Crystal	Space group	Case	Method	Remark	Result	experiment
monoclinic K₃TlF₆	P2₁/c	-	r²SCAN	-	formation energy from the elements -2.66 eV per atom	-
BaMn2P2	I4/mmm	-	r²SCAN+D3	-	lattice parameter along the a axis 4.010 angstrom; unit cell dimension c 12.969 angstrom	a = 4.038, c = 13.065 Å (ThCr2Si2-type tetragonal, 300 K, powder XRD)
Sc2VAl3	R-3m	-	r²SCAN	-	average QTAIM atomic volume of Sc 12.8 Å^3; average QTAIM atomic volume of V 18.1 Å^3; average QTAIM atomic volume of Al 21.8 Å^3	-
hexagonal Ru₇B₃	P6₃mc	B 1s XPS peak, reference: ZrB2, in space group 191	r²SCAN	-	binding energy with respect to E_F 187.96 eV; core-electron binding energy shift (ΔCEBE) 0.06 eV; initial-state CLS 0.32 eV; final-state contribution to the core-level shift -0.26 eV	-
theta-AlF₃	-	600 K	r²SCAN	-	a-axis phonon thermal conductivity κ_ph 3.4 W m-1 K-1; κ_L,b 3.4 W m-1 K-1; LTC along the c-axis 3.1 W m-1 K-1	-
monoclinic AgAlTeS	Cc	-	r²SCAN and r²SCAN+rVV10	-	ω_LO,max 466 cm⁻¹	-
beta-InSe	-	+1% strain along [112̄0], no Poisson relaxation	r²SCAN+D3(BJ)	-	lowest ω_opt(Γ) (< 0 if imaginary) 16.17 cm⁻¹	-
W2S3Te	C2/m	sheet, 2 layers	GLLB-SC	-	effective mass of electrons 0.43 m_0	-
Y3WO6(BO3)	P63	-	r²SCAN	-	ω_LO,max 1382 cm⁻¹	-
Ba18AgN6F17	P1	(001) surface	r²SCAN	-	surface energy γ 0.33 J m⁻²	-
monoclinic LaC	C2/m	-	r²SCAN+rVV10	-	single-crystal elastic constant C46 -1.1 GPa	-
Zn3CdSn4As6Sb2	P1	-	r²SCAN	-	lattice parameter along the a axis 7.389 angstrom; b-axis length 7.399 angstrom; unit cell dimension c 8.552 angstrom; calculated density 5.556 g/cc; mean nearest-neighbour (NN) spacing 2.545 angstrom	-
cubic Ca₂Sn	-	-	r²SCAN	-	single-crystal elastic constant C11 69.7 GPa; single-crystal elastic constant C12 14.9 GPa; single-crystal elastic constant C44 20.9 GPa	-
monoclinic BaMnGaF₇	C2/c	-	r²SCAN+U	without LO-TO splitting	highest-frequency Γ mode without LO–TO splitting 549 cm⁻¹	-
monoclinic AgSbO₂	C2/c	-	r²SCAN+D4	-	formation energy from the elements -0.95 eV per atom	-
Mg6TiO8	Fm-3m	-	r²SCAN+rVV10	-	formation energy from the elements -3.08 eV per atom	-
SrPtGaGe2	I-4m2	-	r²SCAN	-	average QTAIM atomic volume of Sr 18.4 Å^3; average QTAIM atomic volume of Pt 24.8 Å^3; average QTAIM atomic volume of Ga 16.9 Å^3; average QTAIM atomic volume of Ge 20.4 Å^3	-
vacancy-ordered double perovskite Rb₂SnBr₆	Fm3̄m	biaxially strained by +1.5% in the (001) plane	PET-MAD-S 1.6 (machine-learned potential)	-	strain energy 0.494 meV atom⁻¹; average in-plane stress (tensile positive) 0.160 GPa	-
SrCuSF	P4/nmm	-	an optimally tuned hybrid (PBE-based, with a spin-orbit correction)	-	computed difference between the minimum direct gap and the fundamental gap with the optimally tuned hybrid functional 0.00 eV	-
orthorhombic Sr₂Au₄Ge₃Sb	C222	-	HSE	-	mean density of states in a window of roughly ±0.4 eV centred on E_F 0.318 states/eV per atom	-
Nb2AsP	C2	-	PET-MAD-S 1.6+D3(BJ) (machine-learned potential)	-	K_0 168 GPa	-
tetragonal Ag₂GaAlS₄	I4̄	vacancy on the aluminum sublattice, growth conditions giving the lowest defect formation energy	r²SCAN with HSE06 band edges	-	energy of formation for net charge +1 with the electron chemical potential at the VBM 1.59 eV	-
monoclinic Na₁₇Al₅O₁₆	Cm	-	r²SCAN	-	conduction-band effective mass along b 0.43 m_0; electron effective mass in a direction tilted 11 degrees from the perpendicular to the ab plane 0.44 m_0; m_e* at 11° from a 0.45 m_0	-
monoclinic SiSeS	C2/m	fluorine dopant on a selenium site, growth conditions giving the lowest defect formation energy	r²SCAN+rVV10 with HSE06 band edges	-	energy of formation for net charge +1 with the electron chemical potential at the VBM 0.47 eV; energy of formation for net charge 0 with the electron chemical potential at the VBM 2.01 eV; energy of formation for net charge -1 with the electron chemical potential at the VBM 4.41 eV	-